Calculated properties

calcium palladium germanide Ca5Pd2Ge (I4/mcm, #140) | DFT-r2SCAN | Ge atomic magnetic moment μ(Ge) 0.05 μ_B
Sr2RhPd3Sb4 (P-4m2), 121Sb Mössbauer spectrum | DFT-r2SCAN | mean isomer shift δ with respect to InSb 0.43 mm/s
AlGeN3Zn (Cc, #9) | DFT-r2SCAN | enthalpy of formation -0.76 eV per atom
monoclinic hafnium oxide, (Lu_{Hf} + Li_{i}) complex | DFT-HSE06 (remark: some electrons of Lu_Hf–Li_i(-1) may be the host's own; some electrons of Lu_Hf–Li_i(-2) may be the host's own) | double acceptor level (-/2-) above E_v 5.60 eV | double acceptor level (-/2-) below E_c 0.09 eV
Ag3Sn2Ge3P6 (I-43m) | r²SCAN shifted to the HSE06 gap | direct optical absorption coefficient α at λ = 589 nm 17 per μm | limiting efficiency of a 0.5-micrometre-thick solar cell based on the direct absorption spectrum 14.6 %
As2HfSi2Zr (P4mm, #99) | DFT-HSE06 | calculated bandgap energy 0.00 eV
intermetallic MgRh2Ir (Cmmm, #65) | DFT-r2SCAN | principal EFG component V_zz at the Mg site 1.31 ×10²¹ V/m² | η_Q(Mg) 0.39 | Mg NQCC (absolute value) 6.29 MHz | position of the highest-frequency peak in the magnesium NQR spectrum 1.84 MHz | principal EFG component V_zz at the Rh site 2.10 ×10²¹ V/m²
YMgNpO6 (P-31c) | DFT-r2SCAN | enthalpy of formation -3.07 eV per atom
intermetallic Sc2RuCd2 (I4/mmm, #139) | PET-OMat-S (machine-learned potential) | VRH shear modulus G 37.72 GPa | Young's modulus E in the Hill approximation 96.02 GPa | C11 146.6 GPa | C12 24.88 GPa | C13 53.07 GPa | C33 86.62 GPa
lead telluride Pb2Te3 (C2/c, #15) | r²SCAN+rVV10 shifted to the HSE06 gap | calculated absorption onset relative to the band gap 0.06 eV | photon energy hν at the 10 per micron onset of direct absorption 1.54 eV | direct optical absorption coefficient α at λ = 589 nm 46 per μm | limiting efficiency of a 0.5-micrometre-thick solar cell based on the direct absorption spectrum 24.9 %
Cu2MgSiS4 (Pmn21), Cu 2p3/2 core level | DFT-HSE06 | E_B referred to the valence-band maximum (VBM) 929.45 eV
Sr2SiO4 (strontium orthosilicate) (Fddd, #70) | DFT-r2SCAN | vibrational frequency with the highest IR intensity 872 1/cm | highest infrared intensity among the vibrational modes 829 km/mol | infrared intensity sum 4082 km/mol | largest ω_LO among the polar modes 969 1/cm
GeHf3O8 (P-43m, #215), O_{i} | r²SCAN with HSE06 band edges (remark: further charges may be stable) | donor level (+/0) above E_v 1.01 eV | donor level (+/0) below E_c 5.09 eV | transition level (0/2-) above E_v 2.62 eV | transition level (0/2-) below E_c 3.48 eV
SrRhCu2 (R-3m) | DFT-r2SCAN | volume-normalized absorption cross section of a small nanosphere in water (400–700 nm) 16 μm²/μm³ | volume-normalized absorption cross section of a small nanosphere in water (700–1350 nm) 5.3 μm²/μm³
NdPt2Si2 (P4/nmm) | DFT-r2SCAN | volume-normalized absorption cross section of a small nanosphere in water (400–700 nm) 20 μm²/μm³ | volume-normalized absorption cross section of a small nanosphere in water (700–1350 nm) 7.5 μm²/μm³
Br3I3Na8O (R-3m, #166) | DFT-r2SCAN | r2SCAN band gap before spin-orbit correction 3.19 eV
KHgRuBr6 (P312) | r²SCAN+rVV10 shifted to the HSE06 gap | calculated absorption onset relative to the band gap 0.12 eV | photon energy hν at the 10 per micron onset of direct absorption 1.95 eV | direct optical absorption coefficient α at λ = 589 nm 2.8 per μm | limiting efficiency of a 0.5-micrometre-thick solar cell based on the direct absorption spectrum 23.5 %
GeHgTe4Tl2 (I-42m, #121) | r²SCAN+rVV10 | m_h (∥ ab) 0.35 m0 | hole eff. mass (c direction) 1.6 m0
Cmcm TiSi2(001) on I41/amd ScVO4(101) | r²SCAN+rVV10 (remark: this method failed a lab check: work of separation) | ideal work of separation 0.98 J m⁻²
BaTe3 (001) deposited on AlAs (100) | r²SCAN+rVV10 with HSE06 band edges | E_v(BaTe3) - E_v(AlAs) -0.00365 eV | E_c(BaTe3) - E_c(AlAs) -0.601 eV
bixbyite indium oxide, F_{i} | r²SCAN with HSE06 band edges (remark: further charges may be stable) | 0–0 transition energy for electron capture starting from charge state 0 1.48 eV | lattice reorganization energy λ (e⁻ capture, initial q = 0) 1.12 eV | mean phonon energy of the q → q − 1 electron-capture transition with q = 0 40 meV | lower bound on the Huang–Rhys factor S for electron capture in charge state 0 28.3 | classical ΔE_b for nonradiative electron capture at charge 0 0.03 eV
intermetallic Mg8Ir2Pt (Immm, #71) | DFT-r2SCAN | DOS(E_F) 0.37 per eV per atom
lead vanadium oxide Pb2V3O9 (P-3m1, #164) | DFT-r2SCAN | average volume per atom 11.7 Å³/atom [measured: Pb2V3O9 (P1): volume = 13.55 Å³/atom (293 K, diffraction)]
intermetallic MoPt9Cu2 (P4/mmm, #123) | DFT-r2SCAN | ε′(633 nm) -19 | absorptive part ε_2 of the complex permittivity for 633 nm light 32